Calculated properties

Experiment gives LiBr (Fm-3m) a formation enthalpy of -83.7 kcal/mol (single crystal, 298 K).
Q: What does r2SCAN+rVV10 give for wurtzite LiBr?
A: The formation energy per atom is -1.72 eV per atom.

Task: estimate the PBE+D3(BJ) result for a (112̄0) slab of InB₃P₂Sb₂ (space group R3m) (7.4 Å film).
Answer: surface ionization potential (IP) 4.88 eV

Q: What does DFT (r2SCAN) give for VNbCN (space group P3m1)?
A: The cell volume per atom is 9.8 Å3/atom.

Q: What does hybrid DFT (HSE06) give for TlCdF₃ (space group Pm3̄m)?
A: The computed band gap Eg is 5.49 eV.

Q: What does DFT (r2SCAN) give for Ni6AuZnN2 (space group Fm-3m)?
A: The net spin moment is 0.05 μB/atom.

Q: What does VASP (PBEsol) give for ZnTe with 10% CdTe, doped with 10^18 cm⁻³ P, grown at 650 °C with anion share 0 and 10^−1 bar of hydrogen, annealed at 400 °C?
A: The decimal logarithm of the hole number density per cubic centimetre is 17.87, the acceptor energy level is 0.0452 eV, the log10 of the compensating charge density in cm⁻³ is 12.37 and the supersaturation Δμ is -0.719 eV.

In the lab, ScOF (P21/c) shows a volume of 11.46 Å³/atom (diffraction).
Q: What does DFT (r2SCAN) give for ScOF (space group P21/m)?
A: The cell volume per atom is 11.4 Å3/atom.

Q: What does DFT (PBEsol) give for ThPtGe (space group P6₃mc)?
A: The direction-averaged CLTE (PBEsol, full QHA, T = 300 K) is 9.5 ppm/K and the fraction of the positive contribution to thermal expansion canceled by modes with negative Grüneisen parameters at room temperature (PBEsol) is 1 %.

Q: What does r2SCAN+rVV10 give for LuRuC (space group P4₂/mmc)?
A: The cell volume per atom is 15.3 Å3/atom.

Task: estimate the DFT (r2SCAN) result for YB₂ (space group I4/mmm) (on the lattice of YC2).
Answer: basal-plane ρλ 15.14 10⁻¹⁶ Ω m² and ρλ along the c-axis 5.210 10⁻¹⁶ Ω m²

Q: What does DFT (r2SCAN) give for Mg₂Ag₅Ga₃ (space group I4/m)?
A: The cell volume per atom is 17.1 Å3/atom.

In experiments on unstrained AlAs (zinc blende, F-43m), the highest zone-centre phonon is 363 cm⁻¹ (Raman).
Q: What does CHGNet 0.3.0 (machine-learned potential) give for cubic AlAs (+1.5% biaxial strain in the (110) plane) (remark: without LO-TO splitting)?
A: The maximum zone-center phonon frequency (no LO-TO splitting) is 227 cm-1.